{"compound": "WIr on ZnO(10-10)", "method": "r²SCAN with HSE06 band edges", "remark": "this method failed its lab check", "n-type Schottky barrier height [eV]": 0.04, "p-type Schottky barrier height [eV]": 2.46}
{"compound": "Ba3Ta2O8", "space_group": "R-3m, no. 166", "method": "HSE", "electronic dielectric constant": 3.32, "index of refraction (n)": 1.82, "birefringence Δn": 0.033, "R (below Eg)": 0.085, "electronic polarizability volume [Å³ per formula unit]": 23.7}
{"compound": "Ba6PdAu2Ag", "space_group": "R3", "system": "neutral Au vacancy (next to 1 Ag and 6 Ba), 30-atom cell", "method": "HSE", "DOS near EF (about ±0.4 eV) [states/eV per atom]": 0.601}
{"compound": "ordered Sr1.5Ca1.5Ge5", "space_group": "C2, no. 5", "method": "HSE12s", "mean atomic volume [A^3/atom]": 24.5}
{"compound": "stannite Cu2ZnSiTe4", "space_group": "I-42m", "system": "electrons", "method": "HSE06+SOC", "max. power factor/τ (T = 300 K) [×10¹⁰ W/(m K² s)]": 4.5, "max. power factor/τ (T = 600 K) [×10¹⁰ W/(m K² s)]": 16, "max. power factor/τ (T = 900 K) [×10¹⁰ W/(m K² s)]": 29}
{"compound": "ordered Ga0.2Al0.8P", "space_group": "Imm2, no. 44", "method": "r²SCAN", "remark": "signs depend on the cell's orientation", "ionic contribution to the Pockels coefficient r13 [pm/V]": 0.45, "ionic contribution to the Pockels coefficient r51 [pm/V]": 0.50, "ionic contribution to the Pockels coefficient r42 [pm/V]": -0.49, "ionic contribution to the Pockels coefficient r23 [pm/V]": -0.49, "ionic contribution to the Pockels coefficient r33 [pm/V]": -0.01}
{"compound": "L12 ScAl3", "space_group": "Pm-3m", "method": "r²SCAN", "crystal density [g/cm^3]": 3.06, "decomposition energy (negative if stable) [meV/atom]": -83, "crystal binding energy relative to isolated atoms [eV per atom]": 4.18, "DOS(EF) [per eV per atom]": 0.30, "measured": "density = 3.032 g/cm³ (X-ray density)"}
{"compound": "TlAgBiBr6", "space_group": "P-31c", "method": "r²SCAN+rVV10", "T_lum (film thickness 10 nm) [%]": 83, "spectral width of the hyperbolic regime [eV]": 0.00, "interband ε2 averaged over 800–2500 nm": 4.0}
{"compound": "CsFeI4", "space_group": "P21/c", "method": "r²SCAN+U+rVV10", "Fe spin moment magnitude (with SOC) [μB]": 3.80}
{"compound": "Sr3Ag3Zn2", "space_group": "Cmcm", "method": "r²SCAN", "real relative permittivity (n² − k²) at 633 nm": -11, "imaginary relative permittivity (2nk) at 633 nm": 13}
{"compound": "corundum-type Mg4Ta2O9", "system": "missing O atom, crystallographic site 6f, (x, y, z) = (0.29, 0, 0.25)", "method": "HSE", "remark": "further charges may be stable", "luminescence band width at room temperature for capture of a hole by the defect with charge +1 [eV]": 0.73}
{"compound": "CrV2O6", "space_group": "C2/m", "method": "r²SCAN+U", "partial DOS of Cr 3d states at EF per eV and Cr atom": 0.18, "partial DOS of V 3d states at EF per eV and V atom": 0.64, "partial DOS of O 2p states at EF per eV and O atom": 0.075}
{"compound": "MnNb2O6", "space_group": "P42/mnm, no. 136", "method": "r²SCAN+rVV10", "formation energy per atom [eV per atom]": -2.77}
{"compound": "SrCu5", "space_group": "F-43m, no. 216", "method": "r²SCAN", "interband imaginary permittivity ε″ at 0.5 eV": 65, "interband imaginary permittivity ε″ at 0.75 eV": 42, "interband imaginary permittivity ε″ at 1 eV": 34, "interband imaginary permittivity ε″ at 1.25 eV": 34, "interband imaginary permittivity ε″ at 1.5 eV": 22, "interband imaginary permittivity ε″ at 2 eV": 13}
{"compound": "Ni14PtSn", "space_group": "Amm2, no. 38", "method": "r²SCAN", "DOS at the Fermi level (SOC included) [per eV per atom]": 0.99}
{"compound": "Nb3Te4", "space_group": "C2/m, no. 12", "method": "r²SCAN", "occupation n_4d per Nb atom": 4.3, "Nb 4d-band center vs. EF (occupied states) [eV]": -2.36, "occupation n_5s per Te atom": 1.7, "Te 5s-band center vs. EF (occupied states) [eV]": -11.93, "occupation n_5p per Te atom": 4.2, "Te 5p-band center vs. EF (occupied states) [eV]": -3.66}
{"compound": "Tl2TeI2Cl4", "space_group": "I4/m, no. 87", "method": "r²SCAN+rVV10", "occupation n_5p per I atom": 5.1, "iodine 5p band centre (filled states only, valence band top at zero) [eV]": -1.56, "occupation n_3p per Cl atom": 5.4, "chlorine 3p band centre (filled states only, valence band top at zero) [eV]": -2.43}
{"compound": "ScHfZr2N", "space_group": "P4/mmm, no. 123", "method": "r²SCAN", "average volume of scandium atoms by Bader partitioning [Å³]": 13.2, "average volume of hafnium atoms by Bader partitioning [Å³]": 24.2, "average volume of zirconium atoms by Bader partitioning [Å³]": 21.7, "average volume of nitrogen atoms by Bader partitioning [Å³]": 13.4}
{"compound": "TiW3S4Se4", "space_group": "P3m1, no. 156", "method": "optB88-vdW+SOC", "theoretical E_gap [eV]": 0.00}
{"compound": "Ba3SrCa2Te6", "space_group": "C2/m, no. 12", "method": "r²SCAN+rVV10", "K/G": 1.68, "longitudinal speed of sound [km s⁻¹]": 3.63, "sound velocity vT (shear mode) [km s⁻¹]": 2.09, "average acoustic velocity [km s⁻¹]": 2.32, "Debye temperature θD [K]": 205, "κL,min [W m⁻¹ K⁻¹]": 0.38}
{"compound": "ordered Cu2Te2.5Se0.5", "space_group": "Pmmn, no. 59", "method": "r²SCAN", "mean atomic volume [A^3/atom]": 24.0}
{"compound": "TlBa2ReO6", "space_group": "C2/m, no. 12", "method": "HSE", "theoretical E_gap [eV]": 2.84}
{"compound": "SrMn6O11", "space_group": "Cmc21", "system": "at 600 K", "method": "r²SCAN+U", "phonon frequency below which 50% of the heat is carried [1/cm]": 72, "phonon frequency below which 90% of the heat is carried [1/cm]": 285}
{"compound": "Sc11Nb3O24", "space_group": "P1", "method": "r²SCAN shifted to the HSE06 gap", "direct absorption onset at α = 1 μm⁻¹ [eV]": 4.78, "theoretical blueshift of the absorption onset from the bandgap [eV]": 0.26, "direct absorption onset at α = 10 μm⁻¹ [eV]": 5.09, "α_direct at λ = 589 nm [per μm]": 0.00, "limiting efficiency of a 0.5-micrometre-thick solar cell based on the direct absorption spectrum [%]": 0.0}
{"compound": "Cs3GeF7", "space_group": "P4/mbm, no. 127", "system": "electron carriers", "method": "HSE06+SOC", "max. power factor/τ (T = 300 K) [×10¹⁰ W/(m K² s)]": 3.0, "max. power factor/τ (T = 600 K) [×10¹⁰ W/(m K² s)]": 8.1, "max. power factor/τ (T = 900 K) [×10¹⁰ W/(m K² s)]": 14}
{"compound": "Nb3Te", "space_group": "Pm-3n, no. 223", "method": "r²SCAN", "G-modulus [GPa]": 93, "tensile modulus [GPa]": 237}
{"compound": "ScVN2", "space_group": "R-3m, no. 166", "method": "r²SCAN", "mean atomic volume [A^3/atom]": 10.0}
{"compound": "YVO3", "space_group": "Pnma", "method": "PBEsol+DMFT at 600 K, paramagnetic", "largest unscreened (instantaneous) local moment along one axis within DMFT [μB]": 2.13, "maximum persistent local magnetic moment along one axis in the paramagnetic state (DMFT) [μB]": 1.92, "paramagnetic DFT+DMFT gap [eV]": 0.85, "measured": "band gap = 1.7 eV (perovskite, single crystal, RIXS at O K edge)"}
{"compound": "YSi (010)/ScBO3 (10-11)", "method": "r²SCAN+rVV10 with HSE06 band edges", "remark": "this method failed a lab check: a barrier's change between two metals on one substrate", "n-type Schottky barrier height [eV]": 1.26, "p-type Schottky barrier height [eV]": 5.05}
{"compound": "CsCu3Sc2S5", "space_group": "Cmcm, no. 63", "method": "r²SCAN", "mean atomic volume [A^3/atom]": 19.3}
{"compound": "Ga8Al", "space_group": "I4/mmm, no. 139", "method": "r²SCAN", "interband imaginary permittivity ε″ at 3 eV": 3.9, "interband imaginary permittivity ε″ at 5 eV": 1.2}
{"compound": "C7H4Cu2N6", "space_group": "P212121, no. 19", "method": "HSE", "theoretical minimum direct energy gap [eV]": 3.02, "theoretical band gap with SOC [eV]": 3.00}